{"formula": "hexagonal ordered Li₃As₀.₅P₀.₅", "sg": "P6̄m2", "xc": "r2SCAN", "electron mass (in the ab plane) [m_e]": 0.36, "electron mass (along c) [m_e]": 0.25}
{"formula": "monoclinic gold monofluoride (AuF)", "sg": "P2₁/m", "case": "at 300 K", "xc": "r2SCAN+rVV10", "frequency below which heat is carried (50%) [cm-1]": 63, "frequency below which heat is carried (90%) [cm-1]": 145}
{"formula": "monoclinic SrTiO", "sg": "P2/c", "xc": "r2SCAN", "formation energy [eV/atom]": -1.93}
{"formula": "monoclinic Ba₄SrCa", "sg": "P2/m", "xc": "r2SCAN", "volume [Å³/atom]": 59.2}
{"formula": "orthorhombic MgGa₂SiAs₄", "sg": "Pmn2₁", "xc": "r2SCAN+rVV10", "calculated band gap [eV]": 1.23}
{"formula": "cubic RbBi₂", "sg": "Fd3̄m", "xc": "r2SCAN0", "lattice constant a [Å]": 9.603, "measured": "a = 9.586 Å (cubic MgCu2-type Laves phase, time-of-flight neutron powder diffraction)"}
{"formula": "SiSe", "sg": "Imma", "xc": "r2SCAN+rVV10", "energy above hull [meV/atom]": 66, "cohesive energy [eV/atom]": 4.07, "density [g/cm³]": 3.38}
{"formula": "rhombohedral EuPaN₂", "sg": "R3̄m", "xc": "r2SCAN", "calculated band gap with spin-orbit coupling [eV]": 0.00}
{"formula": "orthorhombic zinc chromate(VI) (ZnCrO₄)", "sg": "Cmcm", "case": "at 600 K", "xc": "r2SCAN", "frequency below which heat is carried in 100 nm grains (50%) [cm-1]": 83, "frequency below which heat is carried in 100 nm grains (90%) [cm-1]": 250}
{"formula": "trigonal Cd₆TeS₅", "sg": "P31m", "xc": "Stillinger-Weber (force field)", "elastic constant C44 [GPa]": 34.05, "Poisson's ratio (Hill average)": 0.238, "longitudinal speed of sound in a polycrystal [km/s]": 4.572, "transverse speed of sound in a polycrystal [km/s]": 2.680, "elastic Debye temperature [K]": 297.9}
{"formula": "orthorhombic Ba₄Au₃Br", "sg": "Cmmm", "xc": "r2SCAN", "electrons per atom (filled shells, Ba 5p)": 6.0, "band centre from the Fermi level (filled shells, Ba 5p) [eV]": -14.47, "electrons per atom (filled shells, Au 5d)": 9.9, "band centre from the Fermi level (filled shells, Au 5d) [eV]": -4.72, "electrons per atom (filled shells, Br 4p)": 5.8, "band centre from the Fermi level (filled shells, Br 4p) [eV]": -5.55}
{"formula": "BaSrZnN2", "sg": "I4mm", "xc": "r2SCAN", "rms displacement at 298 K (Ba, c) [Å]": 0.099, "rms displacement at 298 K (Ba, perpendicular to c) [Å]": 0.090, "rms displacement at 298 K (Sr, c) [Å]": 0.094, "rms displacement at 298 K (Sr, perpendicular to c) [Å]": 0.109, "rms displacement at 298 K (Zn, c) [Å]": 0.092, "rms displacement at 298 K (Zn, perpendicular to c) [Å]": 0.101}
{"formula": "trigonal copper germanium sulphide (Cu₂GeS₃)", "sg": "P31m", "xc": "PET-OMat-S (machine-learned potential)", "lowest optical phonon at the zone centre (negative if imaginary) [cm⁻¹]": -70.51}
{"formula": "SrAgAs", "sg": "P63/mmc", "xc": "HSE06 + spin-orbit coupling", "undoped carriers of each sign (300 K) [per cm³]": 1.3e+15, "undoped carriers of each sign (600 K) [per cm³]": 1.2e+17, "undoped carriers of each sign (900 K) [per cm³]": 8.9e+17}
{"formula": "triclinic AgBrF₃", "sg": "P1", "xc": "r2SCAN+rVV10 shifted to the HSE06 gap", "calculated onset above band gap [eV]": 0.02, "onset of direct absorption at 10 per μm [eV]": 1.84, "efficiency of an ideal solar cell 0.5 μm thick by direct absorption [%]": 26.3}
{"formula": "hexagonal Ta₄TiVN₆", "sg": "P6̄", "xc": "r2SCAN", "resistivity at 300 K [μΩ cm]": 24.3}
{"formula": "BaIrB", "sg": "P4/nmm", "xc": "r2SCAN+rVV10", "elastic constant (C11) [GPa]": 177, "elastic constant (C12) [GPa]": 58.7, "elastic constant (C13) [GPa]": 11.3, "elastic constant (C33) [GPa]": 50.7, "elastic constant (C44) [GPa]": 6.2, "elastic constant (C66) [GPa]": 88.3}
{"formula": "Yb2Co2SiC", "sg": "Immm", "xc": "r2SCAN", "magnetic moment [μB/atom]": 0.00}
{"formula": "tetragonal Co₃CuAl₄", "sg": "P4/mmm", "case": "neutral Al-site vacancy (VAl) (13-fold site), 32-atom cell", "xc": "LDA", "density of states within about 0.4 eV of the Fermi level [states/eV per atom]": 0.450}
{"formula": "CoV2S4", "sg": "C2/m", "xc": "r2SCAN", "states at the Fermi level [per eV per atom]": 0.058}
{"formula": "beta-trisilicon tetranitride", "case": "B–B complex (BSi–BSi)", "xc": "HSE06", "remark": "the host may rearrange around B_Si–B_Si(0)", "binding energy (positive if they attract) (between neutral defects) [eV]": 1.16}
{"formula": "rhombohedral YScSe₂", "sg": "R3m", "xc": "r2SCAN", "mean Bader basin volume (Y) [Å³]": 15.6, "mean Bader basin volume (Sc) [Å³]": 13.1, "mean Bader basin volume (Se) [Å³]": 30.5}
{"formula": "Ge2SeS", "sg": "Pmc21", "case": "at 600 K", "xc": "r2SCAN+rVV10", "lattice thermal conductivity (a) [W/(m K)]": 4.4, "lattice thermal conductivity (b) [W/(m K)]": 1.6, "lattice thermal conductivity (c) [W/(m K)]": 0.80}
{"formula": "monoclinic InV₃O₉", "sg": "C2/c", "xc": "r2SCAN", "electron mass (at 9° from c) [m_e]": 3.0, "electron mass (at 9° from the normal to the bc plane) [m_e]": 4.7, "electron mass (along b) [m_e]": 5.7}
{"formula": "3R-MoSeS", "sg": "R3m", "case": "S vacancy, in the growth that favours it most", "xc": "r2SCAN+rVV10 with HSE06 band edges", "formation energy with Fermi level in mid gap [eV]": 1.76}
{"formula": "orthorhombic diarsenic pentoxide", "case": "at 600 K", "xc": "r2SCAN", "lattice thermal conductivity [W/(m K)]": 2.4, "isotopically pure lattice thermal conductivity [W/(m K)]": 2.4, "lattice thermal conductivity in 100 nm grains [W/(m K)]": 2.1, "lattice thermal diffusivity [mm²/s]": 0.79, "isochoric heat capacity [MJ/(m³ K)]": 3.01, "heat capacity weighted anharmonic linewidth percent of frequency": 4.1}
{"formula": "ZnGa2S2TeSe", "sg": "P1", "case": "+1.6% uniaxial strain along [001], other dimensions held", "xc": "r2SCAN", "calculated band gap [eV]": 1.98}
{"formula": "rhombohedral Ba₈P₃NI₄", "sg": "R3̄m", "xc": "r2SCAN+rVV10", "field gradient Vzz (P) [×10²¹ V/m²]": 1.25, "field gradient's asymmetry (P)": 0.80, "field gradient Vzz (N) [×10²¹ V/m²]": 0.61, "field gradient's asymmetry (N)": 0.00, "quadrupole coupling size (N) [MHz]": 0.300, "highest NQR line (N) [MHz]": 0.225}
{"formula": "FeInCr2O8", "sg": "C2/m", "xc": "r2SCAN+U", "field gradient Vzz (Cr) [×10²¹ V/m²]": 6.20, "field gradient's asymmetry (Cr)": 0.98, "quadrupole coupling size (Cr) [MHz]": 22.5, "highest NQR line (Cr) [MHz]": 12.9}
{"formula": "orthorhombic BaPt₂Sn", "sg": "Pmmn", "xc": "r2SCAN", "elastic constant (C44) [GPa]": 10.1, "elastic constant (C55) [GPa]": 16.6, "elastic constant (C66) [GPa]": 24.0}
{"formula": "monoclinic CdZn₃Hg₂S₅Se", "sg": "Cm", "case": "+2.4% biaxial strain in the (001) plane", "xc": "r2SCANh+SOC", "volume [Å³/atom]": 23.4}
{"formula": "orthorhombic Hg₃PbS₃Te", "sg": "Pmn2₁", "xc": "PBEsol", "remark": "doubtful", "mean electronic relative permittivity": 11.22, "long-wavelength refractive index (mean over directions)": 3.349}